First-principles data

crystal	symmetry	case	experiment	theory	remark	result
Bi₃Mg	Imm2	-	-	r2SCAN+rVV10	-	unscreened plasma energy of free electrons 6.04 eV; least unscreened plasma energy over polarisations 3.97 eV; lowest plasmon 13.23 eV; plasmonic quality −ε1/ε2 at 633 nm 0.42; sunlight absorbed by an opaque piece 29 %; daylight through a 10 nm film 18 %
Sc2AuIn	P4/mmm	at 0.5 GPa	-	BLYP	-	volume 22.0 Å³ per atom
F-43m BAs(111)B on P-62m CaAgP(0001)	-	-	-	r2SCAN+rVV10	-	work of separation 1.15 J/m²; shortest distance across 2.38 Å
InRu₂Sb₅	P2₁	-	-	r2SCAN+rVV10	-	density 7.89 g/cm³; energy above competing phases 58 meV/atom; cohesive energy 3.97 eV/atom; states at Fermi level 0.02 per eV per atom
Pb(111)–TiAl-terminated Ti₃AlN(001) interface	-	-	-	r2SCAN+rVV10	-	work of separation 1.73 J/m²; work of adhesion (at most twice the metal's surface energy) 0.93 J/m²; contact angle 0 degrees; spacing 2.40 Å
ordered CoSn₀.₅Ge₀.₅	P2₁/c	-	-	r2SCAN	-	resistivity times mean free path along worst axis 27.4 ×10⁻¹⁶ Ω m²
TaMn2S6	C2/m	sheet, 2 layers	-	r2SCAN+rVV10	-	cleavage energy 0.34 J/m²
Mo₂NbW₃(001) surface	Imma	film thickness 9.0 Å	-	r2SCAN+SOC	-	density of states within about 0.2 eV of the Fermi level 0.630 states/eV per atom
CrFO	Cmcm	-	-	r2SCAN+U+rVV10	-	other spins edge below the valence band top 2.07 eV; other spins edge above the conduction band bottom 0.92 eV
Cu₃N	Pm-3m	shear strain of +1.8% between the [001] and [110] directions	-	r2SCAN	-	energy relative to the unstrained cell 0.277 meV/atom; shear stress 0.364 GPa
Cl₈MnSnSr₂	P2/m	-	-	r2SCAN+U+rVV10	-	band centre from the valence band top (filled shells, Cl 3p) -2.44 eV
F₆NaRbSn	Pbcn	-	volume 16.30 Å³/atom (diffraction)	r2SCAN	-	volume 16.1 Å³ per atom
Pd3In	P63/mmc	neutral Pd vacancy, 24-atom cell	-	rev-vdW-DF2	-	density of states within about 0.4 eV of the Fermi level 0.752 states/eV per atom
Pd7SnTe2	I4/mmm	-	-	r2SCAN	-	unscreened plasma energy of free electrons 4.34 eV; least unscreened plasma energy over polarisations 3.70 eV; lowest plasmon 15.01 eV; plasmonic quality −ε1/ε2 at 633 nm 0.67; sunlight absorbed by an opaque piece 38 %; daylight through a 10 nm film 40 %
BiPaTe₄	P2/m	-	-	r2SCAN+rVV10	-	mean Bader basin volume (Bi) 26.5 Å³; mean Bader basin volume (Pa) 22.3 Å³; mean Bader basin volume (Te) 44.2 Å³
CaCuO2	P4/mmm	-	-	r2SCAN	-	mean field temperature 372 K; Curie Weiss temperature -342 K; magnon bandwidth 567 meV; fastest magnon speed 150 km/s; slowest magnon speed 34 km/s
Rh₅VZn₄	P4/mmm	-	-	r2SCAN	-	mean spins with what they induce (V) 0.87 μB
B₂Br₈CsLi	R-3	-	-	HSE06	-	theoretical least direct gap 6.03 eV; theoretical band gap with spin-orbit coupling 5.86 eV; theoretical least direct gap with spin-orbit coupling 5.97 eV
Fe₃Pd₄RuSc₈	I4/mmm	-	-	PBEsol+DMFT	-	largest lasting moment of a d shell in the paramagnet 0.188 μB; largest instantaneous moment of a d shell 1.676 μB; mass enhancement of the quasiparticles 1.154
AgAlTe₂	I-42d	-	-	HSE06+D3	-	net magnetic moment 0.00 μB per atom
YPt7Bi2P2	I4/mmm	-	-	r2SCAN	-	interband ε2 (0.5 eV) 77; interband ε2 (0.75 eV) 43; interband ε2 (1 eV) 36; interband ε2 (1.25 eV) 38; interband ε2 (1.5 eV) 33; interband ε2 (2 eV) 26
GaN/amorphous Al₀.₉Mg₀.₁O₁.₄₅ interface	-	-	-	r2SCAN with hybrid band edges	a learned potential made the glass	hole barrier 1.579 eV
TaTi2SiC4	P3m1	-4.5% biaxial strain in the (10-10) plane	-	PBEsol+DMFT	-	largest lasting moment of a d shell in the paramagnet 0.055 μB; largest instantaneous moment of a d shell 1.481 μB; mass enhancement of the quasiparticles 1.034
MnNbO₄	C2/m	temp. 300 K	-	r2SCAN+U	-	lattice thermal conductivity (a) 8.7 W/(m K); lattice thermal conductivity (b) 9.9 W/(m K); lattice thermal conductivity (c) 4.7 W/(m K)
Ga₂ScZr₂	P4/mbm	-	-	r2SCAN	-	formation energy -0.62 eV per atom
LaSn	Cmmm	119Sn Mössbauer spectrum	-	r2SCAN	-	isomer shift against CaSnO3 or SnO2 (Sn) 2.05 mm/s; quadrupole splitting (Sn) 1.72 mm/s; field gradient Vzz (Sn) -20.5 ×10²¹ V/m²; field gradient's asymmetry (Sn) 0.28
Cl₂Y	R3m	-	-	r2SCAN+rVV10	-	mean electron effective mass 1.80 electron masses
AlPtSi	F-43m	-	-	r2SCAN	-	mean Bader charge (Pt) -2.83 e; mean Bader charge (Al) 2.19 e; mean Bader charge (Si) 0.65 e
CaIr₂La₂	P4/mbm	-	-	r2SCAN	-	states at the Fermi level per eV per atom of its element (Ca 3d) 0.22; states at the Fermi level per eV per atom of its element (La 5d) 0.32; states at the Fermi level per eV per atom of its element (La 4f) 0.025; states at the Fermi level per eV per atom of its element (Ir 5d) 0.20
CrRh₆V	P-6m2	-	-	r2SCAN	-	shear modulus 127 GPa; Young's modulus 328 GPa; Poisson ratio 0.29; density 11.1 g/cm³; hydrostatic bulk modulus 257 GPa; universal anisotropy index 0.25
AsS₂Te	P1	-	-	r2SCAN + SOC	The undoped crystal's own electrons and holes change the coefficient by 10 μV/K or more up to 10¹⁸ per cm³ at 900 K, and the second set's often at heavier doping and lower temperature too. Those values hang on the gap, and on giving electrons and holes the same relaxation time. r2SCAN usually makes a gap too narrow. HSE06 gives these bands a gap of 1.45 eV	undoped conductivity over relaxation time (600 K) 0.00044 ×10¹⁸ per Ω m s; undoped conductivity over relaxation time (900 K) 0.022 ×10¹⁸ per Ω m s
MgPd₈Y₃	R3m	-	-	r2SCAN	-	states at the Fermi level per eV per atom of its element (Y 4d) 0.40; states at the Fermi level per eV per atom of its element (Pd 4d) 0.21